First-principles data

We ran DFT (r2SCAN) on W2Mn5SiB2 (space group P4/mbm) and found that its magnetic moment is 0.0 μ_B/atom.
We ran r2SCAN+U+rVV10 on LiMnI4 (space group P2/m, No. 10) and found that its magnetic moment is 0.7 μ_B/atom.
When C15 ZrCo2 (space group Fd-3m, No. 227) is calculated with EAM (force field), the V/N is 14 Å^3/atom. Experimentally, ZrCo2 (Fd-3m) has a volume of 13.89 Å³/atom (diffraction).
We ran DFT (r2SCAN) on HfAu9 (space group C2/m, No. 12) and found that its free-carrier plasma energy without interband screening is 4.70 eV, its lowest unscreened intraband plasma energy over electric-field directions is 4.23 eV, its LSPR quality factor −ε′/ε″ (λ = 633 nm) is 0.43, its percentage of solar radiation absorbed by an opaque slab is 36 %, its visible transmittance T_vis at a film thickness of 10 nm is 25 % and its energy width ΔE of the hyperbolic window is 0.00 eV.
When Na2InAlSe3S (space group P1, No. 1) is calculated with DFT (r2SCAN), the electron band mass is 0.28 m_e.
We ran r2SCAN+rVV10 on Er2SiAt2 (space group P-3m1, No. 164) and found that its basal-plane hole effective mass is 0.48 m_e and its hole effective mass along c is 4.7 m_e.
We ran r2SCAN with HSE06 band edges on Nb3Rh on SiGe(110) (remark: this method failed its lab check) and found that its φ_Bn is 0.62 eV and its φ_Bp is 0.41 eV.
We ran r2SCAN+U on ZnFeGeO4 (space group P4122, No. 91) and found that its formation energy is -1.8 eV atom⁻¹.
We ran PBE0 on Tl3AsSe3 (space group R3m, No. 160) and found that its elastic stiffness coefficient c33 is 19.0 GPa, its elastic stiffness coefficient c44 is 4.6 GPa and its elastic stiffness coefficient c66 is 4.5 GPa. When it is measured, the C33 is 37.2 GPa (acoustic velocity) and the C44 is 8.15 GPa (acoustic velocity).
When TiCu2P (space group I41/amd, No. 141) is calculated with DFT (r2SCAN), the elastic modulus c11 is 247 GPa, the elastic modulus c12 is 144 GPa, the elastic modulus c13 is 115 GPa, the elastic modulus c33 is 265 GPa, the elastic modulus c44 is 67.4 GPa and the elastic modulus c66 is 129 GPa.
We ran DFT (r2SCAN) on Y2NiPdC (space group P4/mmm, No. 123) and found that its bare plasma frequency ω_pl is 3.91 eV, its root-mean-square Fermi velocity is 4.67 ×10⁵ m/s, its ρλ is 16.2 ×10⁻¹⁶ Ω m², its lowest Drude plasma frequency is 3.35 eV, its ω_p,max is 4.85 eV and its ρλ along the most favorable axis is 10.1 ×10⁻¹⁶ Ω m².
We ran r2SCAN+U on CuMg6CoO8 (space group P4/mmm, No. 123) and found that its formation energy is -2.5 eV atom⁻¹.
We ran PBEsol+DMFT at 600 K on gamma-Ni2SiO4 and found that its relative DMFT spectral weight of the magnetic ions at the poorer gap edge (taken as 0 for no gap or a gap set by a wide band) is 56 %.
We ran r2SCAN+rVV10 on TaI4 (space group C2/m, No. 12) and found that its mean Bader atomic volume of tantalum is 15.2 Å³ and its mean Bader atomic volume of iodine is 41.4 Å³.
We ran DFT (r2SCAN) on ScOF (space group P21/c, No. 14) and found that its high-frequency relative permittivity is 3.31, its ε_ion is 9.20, its optical refractive index is 1.82, its birefringence Δn is 0.129, its reflectance in the transparent region below the gap is 0.084 and its electronic polarizability is 3.83 Å³ per formula unit.
We ran DFT (r2SCAN) on SrZrSi2O7 (space group C2) and found that its largest component of the Pockels tensor is 3.44 pm/V, its largest product of the cubed refractive index and the Pockels coefficient is 19.2 pm/V and its largest electro-optic n³r normalised to the permittivity along the field is 1.39 pm/V.
When a random mixed crystal of ZnxMn1−xS (x = 0.25) (space group F-43m, No. 216) is calculated with DFT (r2SCAN), the mass density is 3.56 g/cm3.
When Y2AgNiO5 (space group P3, No. 143) is calculated with r2SCAN+U, the formation energy is -2.5 eV atom⁻¹.
We ran DFT (r2SCAN) on Na2Ag2NpSe4 (space group C2/m, No. 12) and found that its calculated lowest direct bandgap is 0.81 eV and its calculated band-gap energy (incl. SOC) is 0.65 eV.
We ran DFT (r2SCAN) on a (111) slab of wolframite-type GaTaO4 (top layer O, then O and O) and found that its specific surface energy is 1.0 J/m^2.
When CoPd (space group R-3m) (at 6 GPa) is calculated with PBEsol+DMFT, the maximum long-time d-shell magnetic moment in the paramagnetic phase is 1.830 μ_B and the maximum equal-time d-shell moment is 1.944 μ_B.
When Mg15Sn (space group P-6m2, No. 187) is calculated with DFT (r2SCAN), the optical dielectric constant (real part, 633 nm) is -32 and the imaginary part of the dielectric function at 633 nm is 13.
We ran DFT (r2SCAN) on VMo6S8 (space group P1, No. 1) and found that its maximum magnetic moment on an individual atom is 2.01 μ_B, its magnetic polarization J is 0.06 T, its absolute spin polarisation at the Fermi level is 32 % and its energy advantage of parallel spin alignment over the best alternative arrangement is 8 meV per magnetic atom.
We ran r2SCAN+U on double perovskite NiMnIn2O6 and found that its incompressibility is 194 GPa.
We ran CCSD(T) embedded in RPA+ on N hopping between interstitial positions in garnet Y3Al5O12 (triply positive) (remark: In earlier runs, with structures that HSE06 relaxed itself, its barrier was 1.31 eV, so r2SCAN's may not suit this or the later methods; this method missed its lab check) and found that its migration energy for three-dimensional diffusion is 0.99 eV.
We ran DFT (r2SCAN) on Ti6Co7 (space group R-3m) and found that its modulus of rigidity (G) is 66 GPa and its elastic modulus is 174 GPa.
We ran r2SCAN+rVV10 on a self-trapped electron in Zn4TeSe3 (space group P-43m) (remark: no self-trapped carrier was found) and found that its E_trap is 0.00 eV.
We ran DFT (r2SCAN) on La3Mg2Sn (space group Cmmm, No. 65) (remark: metallic, and in good metals electrons carry most of the heat) and found that its K/μ is 2.08, its speed of sound (longitudinal) is 3.55 km/s, its shear wave velocity is 1.92 km/s, its average speed of sound is 2.14 km/s, its Debye temperature θ_D is 203 K and its amorphous limit of the lattice thermal conductivity is 0.41 W m⁻¹ K⁻¹.
When C16H9N3O2 (space group Cc, No. 9) is calculated with r2SCAN+rVV10, the formation energy is 0.0 eV atom⁻¹.
We ran DFT (r2SCAN) on SrGaIrO5 (space group C2/c, No. 15) and found that its bandgap pressure coefficient α_P is -3.7 meV/GPa, its calculated volumetric deformation potential of the energy gap is 0.40 eV, its calculated derivative of the smallest direct gap with respect to ln V is 0.45 eV, its logarithmic derivative of the magnetic moment with respect to volume is 0.82 and its B is 109 GPa.
When PdAg2Au (space group F-43m, No. 216) is calculated with DFT (r2SCAN), the calculated band-gap energy (incl. SOC) is 0.00 eV.
When Pd2CuSn4 (space group R-3m, No. 166) (-1.6% biaxial strain parallel to (10-10)) is calculated with MACE-MPA-0 (machine-learned potential), the total energy per atom referenced to zero strain is 2.452 meV atom⁻¹ and the mean in-plane stress (negative in compression) is -1.165 GPa.